DFT results

Formula; Symmetry; Case; Functional; Remark; Result; experiment
LiTaWO6; P-421m; -; r²SCAN; -; V/N 11.3 Å3/atom; -
Na3DyI6; C2; -; r2SCAN+rVV10; 4f levels left out; "energy above hull (E_hull) 9 meV per atom; ρ 4.42 g cm⁻³; SOC-corrected formation energy -1.501 eV atom⁻¹"; -
VSe₃; #11; at 600 K; r2SCAN+rVV10; -; "cubic anharmonic force as a percentage of the harmonic force at classical thermal displacements 27; percentage of the inverse lifetime of heat-carrying phonons due to four-phonon collisions 14; coherences' conductivity κC as a percentage of total lattice thermal conductivity 10"; -
CuScTe₂; #160; -; HSE; -; wavenumber of the lowest-lying optical phonon at the Brillouin zone centre (negative if imaginary) 24.85 cm⁻¹; -
HfGeTe; #129; electrons in the conduction band; HSE06 with spin–orbit coupling; -; "thermoelectric power at 300 K and a carrier density of 1e+20 cm⁻³ -2 uV/K; thermoelectric power at 300 K and a carrier density of 1e+21 cm⁻³ 1 uV/K"; -
Sc₃Ni₂Ge₃; #63; -; r²SCAN; -; "plasma energy 2.59 eV; Fermi velocity vF (rms) 3.53 ×10⁵ m/s; interconnect figure of merit ρλ 28.2 ×10⁻¹⁶ Ω m²; smallest principal plasma frequency 1.97 eV; largest principal plasma frequency 3.11 eV; ρλ along the most favorable axis 22.2 ×10⁻¹⁶ Ω m²"; -
LaYMgGa; #216; -; r²SCAN; -; "lightness in the CIE L*a*b* color space 81; CIE 1976 a* coordinate -3; b* (CIELAB color) 1; CIELAB chroma C* 4"; -
Cs₃Rb₂CuSb₂; #166; -; r2SCAN+rVV10; -; "Cu–Sb nearest-neighbor distance 2.47 Å; Rb–Cu nearest-neighbor distance 3.71 Å; Cs–Sb nearest-neighbor distance 3.76 Å; closest Cs–Cs contact distance 3.91 Å"; -
HfNi₄; #87; on the lattice of TaNi4; MACE-MPA-0 (machine-learned potential); -; wavenumber of the lowest-lying optical phonon at the Brillouin zone centre (negative if imaginary) 118.6 cm⁻¹; -
Ni₂AgSn; #40; at 8 GPa; HSE; -; calculated band gap Eg 0.00 eV; -
Ba2ZnV2O8; P21/c; -; r2SCAN with spin–orbit coupling; -; "spin splitting ΔEVB 0.00 meV; valence-band spin-splitting strength αv 0.00 eV Å; spin splitting of the conduction band 0.00 meV; k-linear conduction-band spin-splitting coefficient 0.00 eV Å"; -
Ag₄MgO₆; #166; -; r²SCAN; -; "average Bader volume of Ag 19.3 Å3; average Bader volume of Mg 4.6 Å3; average Bader volume of O 14.3 Å3"; -
Ba₂NiOsO₆; #164; -; r²SCAN; the magnetic order is undecided; "maximum local magnetic moment 1.73 Bohr magnetons; magnetization 0.23 T; absolute DOS spin polarization at EF 100 %; energy of the lowest non-ferromagnetic order relative to the ferromagnetic state -5 meV per magnetic atom"; ordered moment 1.47 μB (for Ni, 5 K, neutron powder diffraction), saturation moment per atom 0.071 μB (powder, 5 K, SQUID isothermal magnetization)
SbOF; P21/m; -; r2SCAN+rVV10 shifted to the HSE06 gap; -; "long-wavelength refractive index 1.93; high-frequency dielectric constant 3.74; RI at 589 nm 1.99; birefringence in the long-wavelength limit 0.233; birefringence (λ = 589 nm) 0.261; V-number 24"; -
Au2RhIn; P4/mmm; -; r²SCAN; -; "average Au Bader charge -0.35 e; average Rh Bader charge -0.22 e; average In Bader charge 0.92 e"; -
thortveitite-type Y₂Si₂O₇; -; hole transport; HSE06 with spin–orbit coupling; -; "largest ratio of power factor to scattering time at 300 K 13 ×10¹⁰ W/(m K² s); largest ratio of power factor to scattering time at 600 K 23 ×10¹⁰ W/(m K² s); largest ratio of power factor to scattering time at 900 K 26 ×10¹⁰ W/(m K² s)"; -
Ba₂La₄SO₇; #160; +4.5% biaxial strain in the (0001) plane; r²SCAN; -; V/N 22.9 Å3/atom; -
Mn6RuIr; P4/m; 193Ir Mössbauer spectrum; r²SCAN; -; Ir isomer shift δ (vs. Ir metal) 0.86 mm/s; -
Zr₆PTe₂₉; #38; -; HSE06+D3(BJ); -; calculated HOMO-LUMO gap 0.000 eV; -
SbSiTe₃; #148; Si vacancy, in the growth that favours it most; r2SCAN+rVV10 with HSE06 band edges; -; energy of formation for net charge -4 with the electron chemical potential at the VBM 2.21 eV; -
R3̄m RbLuSe₂ (0001)/R3̄c Al₂O₃ (0001) interface; -; -; r2SCAN+rVV10; -; "work of separation (WoS) 0.472 J/m^2; shortest distance across the interface 2.72 Å; dipole potential step across the interface -1.38 eV"; -
LiCuHfSeS₂; #63; -; r²SCAN; -; "energy above hull (E_hull) 43 meV per atom; E_coh 4.66 eV atom⁻¹; ρ 5.72 g cm⁻³; SOC-corrected formation energy -1.284 eV atom⁻¹"; -
Al6PSb5; Pmmm; at 1.5 GPa; r²SCAN; -; V/N 20.5 Å3/atom; -
CaIn₂SnTe₄; #10; -; r2SCAN+rVV10; -; "mean vibrational wavenumber of the Ca sublattice 160 cm⁻¹; mean vibrational wavenumber of the In sublattice 74 cm⁻¹; mean vibrational wavenumber of the Sn sublattice 72 cm⁻¹; mean vibrational wavenumber of the Te sublattice 81 cm⁻¹"; -